Simulation summary

According to PBE, the sodium tantalum fluoride NaTaF₆ [Fm3̄m] has a B0 of 21 GPa. When NaTaF6 (Fm-3m) is measured, the bulk modulus is 14.47 GPa (high-pressure powder diffraction).

According to r2SCAN, CaMgCd [Imma] has a hyperbolic window width ΔE of 0.00 eV, a chroma C* of 13, a L* value of 91, an a* (+ red, − green) of -4, a CIELAB yellow-blue coordinate b* of 12 and a minimum plasma energy over polarizations of 5.27 eV.

According to r2SCAN, the tantalum cobalt iridium hydride TaCo₂IrH [P4/mmm] has a total magnetic moment per atom of 0.2 Bohr magnetons per atom.

At the r2SCAN level, the lithium magnesium palladium silicide Li₃MgPd₂Si₂ [P4̄m2] shows a volume of 14 Å3/atom.

According to r2SCAN, CdCr₂Se₃S [Imm2] has a calculated bandgap energy of 0.9 eV.

According to PBEsol, the sodium bismuth sulfide NaBiS₂ [I4₁/amd] ((001) plane strained biaxially by +2%) has a harmonic mean of the directional hole effective masses of 0.170 m₀, an E_strain of 8.660 meV atom⁻¹ and an average in-plane normal stress (+ tensile, − compressive) of 2.874 GPa.

According to PBEsol, ZnHgS2 [P-4m2] has a shear modulus (VRH average) of 22.87 GPa, a Young's modulus E in the Hill approximation of 61.81 GPa, a highest zone-center phonon frequency of the computed cell of 299.6 cm^-1, a ΔE_mix vs. F4̄3m ZnS and F4̄3m HgS of 17.73 meV atom⁻¹, a Poisson's ratio (Voigt–Reuss–Hill average) of 0.351 and a polycrystalline P-wave velocity of 4.010 km s⁻¹.

At the PBEsol level, the copper scandium oxide CuScO₂ [R3̄m] shows a volume of 11 Å3/atom. Measurements on CuScO2 (P63/mmc) find a volume of 12.79 Å³/atom (250 K, diffraction).

At the r2SCAN level, the uranium platinum arsenide UPtAs [P6₃/mmc] (remark: the magnetic order is undecided) shows a maximum local moment m_max of 2.57 Bohr magnetons, a saturation magnetic polarisation Js of 0.00 T, a magnitude of the spin polarization at the Fermi level of 0.0 % and a lowest energy among non-FM spin configurations, referenced to FM of -1 meV per magnetic atom.

According to r2SCAN+D4, the yttrium gold chloride YAuCl₆ [P1] (NM calculation) has a ρ of 3.96 g/cm3.

At the r2SCAN level, the strontium bismuth niobium oxide Sr₂BiNbO₆ [Pc] shows a heat of formation of -2.7 eV/atom.

At the r2SCAN level, intermetallic WV₂Ru [Fm3̄m] shows a calculated bandgap energy of 0.0 eV.

According to r2SCAN+U, the bismuth iron oxide BiFeO₃ [P6₃/mmc] has a maximum local moment m_max of 3.85 Bohr magnetons, a saturation magnetic polarisation Js of 0.00 T and a lowest energy among non-FM spin configurations, referenced to FM of -149.3 meV per magnetic atom. As measured, BiFeO3 (rhombohedral R3c) has a saturation magnetisation of 0.0149 T (film, 298 K, weak ferromagnetism, maximum field 30 kOe, substrate contribution subtracted, magnetic hysteresis loop). As measured, BiFeO3 (rhombohedrally distorted perovskite, R3c) has an ordered moment of 4.11 μB (single crystal, for Fe).

According to HSE06, the rubidium chromium oxide Rb₂CrO₃ [C2/c] has a calculated Eg (direct) of 3.52 eV and a ρ of 4.38 g/cm3.

According to revPBE, Ag2In [R-3m] has a mean Fermi velocity ⟨vF⟩ of 11.69 10⁵ m/s.

According to PBE, SrCaFeH6 [F-43m] has a ρ of 3.31 g/cm3, an energy relative to the most stable decomposition products of 12 meV atom⁻¹ and an E_coh of 2.97 eV/atom.